Task: estimate the QSGW result for Mg₂HfO₄ (magnesium hafnium oxide) (C2/m).
Answer: calculated band gap 7.2 eV

Q: What does HSE give for LaSb₃Te₆ (P2₁/m)?
A: The calculated band gap is 0.8 eV.

Task: estimate the r2SCAN+U result for MnPaNpO₆ (manganese protactinium neptunium oxide) (P2₁/c).
Answer: calculated band gap 1.7 eV

Task: estimate the HSE result for Y3Sc2GaN6 (Cmmm).
Answer: calculated band gap 1.4 eV

Task: estimate the r2SCAN+D3(BJ) result for lanthanum scandium oxide (R3̄).
Answer: calculated band gap 4.5 eV
In experiments on LaScO3 (Pnma), the band gap is 6.0 eV (onset of optical conductivity).

Q: What does HSE give for BaSr2Zn (I4/mmm)?
A: The calculated band gap is 0.0 eV.

Task: estimate the HSE result for Bi2CoO5 (C2/c).
Answer: calculated band gap 0.6 eV

Task: estimate the HSE result for Rb₄Np₃ZrS₈ (rubidium neptunium zirconium sulfide) (R3̄m).
Answer: calculated band gap 0.0 eV

Q: What does HSE give for NaBaAlS₃ (sodium barium aluminum sulfide) (Pnma)?
A: The calculated band gap is 3.6 eV.

Task: estimate the evGW0 result for Na₂Zn₃(SeO₃)₄ (C2/c) (at the r2SCAN geometry).
Answer: calculated band gap 6.7 eV

Q: What does r2SCAN+U give for Cu₃CoO₆ (copper cobalt oxide) (Cmmm)?
A: The calculated band gap is 0.0 eV.

Task: estimate the r2SCAN+D4 result for zinc-blende CdS (F-43m) (+0.75% shear strain between [110] and [001]).
Answer: calculated band gap 1.6 eV
Experiment gives unstrained CdS (zincblende, F-43m) a band gap of 2.4 eV (300 K, direct).

Task: estimate the HSE result for CaAl₂Sb₂O₇ (R3̄).
Answer: calculated band gap 4.4 eV

Task: estimate the G0W0 with spin-orbit coupling result for Sc₂SnS₄ (scandium tin sulfide) (Pnma).
Answer: calculated band gap 2.0 eV

Q: What does r²SCAN give for Pt₄Cd₃Al intermetallic (P4/mmm)?
A: The calculated band gap is 0.0 eV.

Task: estimate the r²SCAN result for CaAu4Zn9 (I4/mcm).
Answer: calculated band gap 0.0 eV

Task: estimate the HSE result for RbHg₂MnCl₈ (rubidium mercury manganese chloride) (P1̄).
Answer: calculated band gap 2.2 eV

Task: estimate the DFT-LDA result for HfPt₂Se₄Te₂ (Cm) (-1% (001) biaxial strain).
Answer: calculated band gap 0.0 eV

Q: What does HSEsol give for Mg₂ZnC₃N₆ (C2/m) (8 GPa)?
A: The calculated band gap is 4.4 eV.

Task: estimate the HSE result for CaSn2S5 (Pmmn).
Answer: calculated band gap 2.2 eV

Task: estimate the HSE result for Ag₂BeGeS₄ (I4̄).
Answer: calculated band gap 2.7 eV

Q: What does HISS give for the (010) surface of WMoGeSi3 (Cmcm) (7.9 Å film)?
A: The calculated band gap is 0.0 eV.

Q: What does HSE give for LaEuPd₆Au₄ intermetallic (Immm)?
A: The calculated band gap is 0.0 eV.

Q: What does HSE give for ordered In₀.₅Ga₁.₅NSb(010) surface (Cm) (thickness t = 9.5 Å)?
A: The calculated band gap is 1.0 eV.